Calculated properties

Task: estimate the r2SCAN result for Rb2MgI4 in I4/mmm.
Answer: conduction-band effective mass 0.68 m0

Q: What does r2SCAN give for ScLiAs2O7 in #5 (remark: signs depend on the cell's orientation)?
A: The second-order non-linear optical coefficient d22 is 1.60 pm/V, the second-order non-linear optical coefficient d14 is 0.70 pm/V, the second-order non-linear optical coefficient d23 is -0.52 pm/V and the second-order non-linear optical coefficient d16 is 0.31 pm/V.

Task: estimate the r2SCAN+SOC result for holes in aluminum cesium sulfate in #164.
Answer: thermoelectric power (TEP) at 600 K with doping of 1e+18 per cubic centimetre 843 μV K⁻¹, thermoelectric power (TEP) at 600 K with doping of 1e+19 per cubic centimetre 645 μV K⁻¹, thermoelectric power (TEP) at 600 K with doping of 1e+20 per cubic centimetre 446 μV K⁻¹ and thermoelectric power (TEP) at 600 K with doping of 1e+21 per cubic centimetre 247 μV K⁻¹

Task: estimate the MEAM (force field) result for Ni4Co in #166.
Answer: isotropic shear modulus μ (Hill approximation) 93.05 GPa, E_VRH 241.8 GPa, C11 342.3 GPa, C12 134.1 GPa, C13 122.0 GPa and C33 364.3 GPa

Q: What does r2SCAN give for WC-type vanadium mononitride?
A: The photon-energy span of the hyperbolic band is 0.00 eV, the chroma √(a*² + b*²) is 4, the CIE L* is 77, the CIE a* is 0.00, the CIE 1976 colour parameter b* is -4 and the lowest plasma energy ħω_p over all polarisations is 1.49 eV.

Task: estimate the G0W0 with spin-orbit coupling result for Ca2OBr2 in #14.
Answer: calculated E_gap 6.3 eV

Q: What does r2SCAN give for a (100)-oriented MgSr2Ge2O7 surface in #113 (O-terminated, with Sr beneath)?
A: The E_surf is 1.3 J m-2.

Q: What does r2SCAN+rVV10 give for a La2BiO2(103)/SnTe(110) junction?
A: The shortest distance across the interface is 2.27 Å and the interface dipole Δ is -1.10 eV.

Q: What does HSE06 give for N on O's site in Ba2CaWO6 in I4/m (site 4e at 0 0 0.27)?
A: The transition level ε(+3/+2) measured from the VBM is 0.84 eV, the transition level ε(+3/+2) measured down from the CBM is 3.48 eV, the transition level ε(+2/+1) measured from the VBM is 1.68 eV, the transition level ε(+2/+1) measured down from the CBM is 2.65 eV, the transition level ε(+1/-1) measured from the VBM is 1.95 eV and the transition level ε(+1/-1) measured down from the CBM is 2.38 eV.

Task: estimate the r2SCAN result for Ir7Tm4Ge6 in #229.
Answer: EFG asymmetry parameter η at the Ge site 0.00

Task: estimate the r2SCAN+U result for Mn3P4O14 in #1.
Answer: C45 0.4 GPa, C46 19.4 GPa and C56 -0.2 GPa

Task: estimate the r2SCAN result for SrBa2SeO6 in #225.
Answer: C11 231 GPa, C12 59.1 GPa and C44 47.0 GPa

Task: estimate the r2SCAN+SOC result for electrons in gold monofluoride in #11 (remark: The undoped crystal's own electrons and holes change the coefficient by 10 μV/K or more up to 10²⁰ per cm³ at 300 K, up to 10²¹ at 600 K and up to 10²¹ at 900 K, and the second set's often at heavier doping and lower temperature too. Those values, of which some even have their sign reversed, hang on the overlap, and on giving electrons and holes the same relaxation time. r2SCAN can close a real gap. HSE06 gives these bands a gap of 0.23 eV).
Answer: thermoelectric power (TEP) at 600 K with doping of 1e+18 per cubic centimetre 15 μV K⁻¹, thermoelectric power (TEP) at 600 K with doping of 1e+19 per cubic centimetre 13 μV K⁻¹, thermoelectric power (TEP) at 600 K with doping of 1e+20 per cubic centimetre -10 μV K⁻¹ and thermoelectric power (TEP) at 600 K with doping of 1e+21 per cubic centimetre -98 μV K⁻¹

Q: What does r2SCAN give for TcCs2F6 in #164?
A: The mean atomic volume is 19 Å3/atom.
Experimentally, it has a volume of 18.66 Å³/atom (200 K, diffraction).

Task: estimate the r2SCAN+rVV10 result for InTl3Br4 in #139.
Answer: shortest In–Br bond length 3.28 Å and shortest Tl–Br bond length 3.29 Å

Task: estimate the r2SCAN+rVV10 result for In2CuPS2 in #119.
Answer: lattice thermal conductivity along the a axis at 300 K from the Boltzmann transport equation with r2SCAN 9.91 W/(m·K), component of the lattice thermal conductivity tensor along b at 300 K (DFT-r2SCAN, BTE) 9.91 W/(m·K), lattice thermal conductivity along [001] at 300 K obtained by solving the BTE with r2SCAN force constants 6.46 W/(m·K), phonon mean free path at which the normalized cumulative κ_L reaches 0.5 (BTE with r2SCAN, T = 300 K) 156.1 nm, average LTC at 300 K excluding isotope scattering, from r2SCAN Boltzmann transport calculations 8.79 W/(m·K) and 4-phonon to total scattering rate ratio for heat-carrying modes (phonon BTE, r2SCAN, 300 K) 21.2 %

Task: estimate the r2SCAN+rVV10 result for Ge3Sb2O9 in #176.
Answer: monolayer ionization energy 6.65 eV, monolayer electron affinity 1.88 eV, monolayer thickness between outermost atomic centers 4.81 Å, relaxation strain of the exfoliated layer 1.3 %, interlayer spacing in the crystal 4.77 Å and shortest interlayer contact distance d_min 2.76 Å

Task: estimate the r2SCAN result for Li8N2Te in #109.
Answer: conduction-band effective mass 0.54 m0

Task: estimate the r2SCAN result for WZr3Ca3N8 in #166.
Answer: average Bader volume per Ca atom 11.9 Å^3, average Bader volume per Zr atom 10.9 Å^3, average Bader volume per W atom 9.8 Å^3 and average Bader volume per N atom 15.6 Å^3

Task: estimate the HSE06+D3 result for Ca2Al2Se5 in P-3m1.
Answer: minimum optical phonon frequency ω_min at the Γ point (imaginary modes negative) 35.20 cm-1

Q: What does r2SCAN give for Sn3InPt4Ba2 in #115?
A: The density of electronic states at ε_F is 0.58 per eV per atom.

Q: What does BSE on r2SCAN give for SnZrO3 in #148?
A: The linear dichroism in O K-edge XAS is 1.48 Mb and the BSE depth of the lowest-energy O K-edge XAS peak below the CBM is 0.5 eV.

Q: What does HSEsol give for CaIn2Ge in #225?
A: The density of electronic states g(E) within roughly 0.2 eV on either side of the Fermi level is 0.288 states/eV per atom and the average Fermi velocity is 11.06 10⁵ m/s.

Q: What does HSE06 give for Be2SrP2 in #164?
A: The calculated minimum direct band gap is 1.78 eV and the calculated E_gap with SO coupling is 1.21 eV.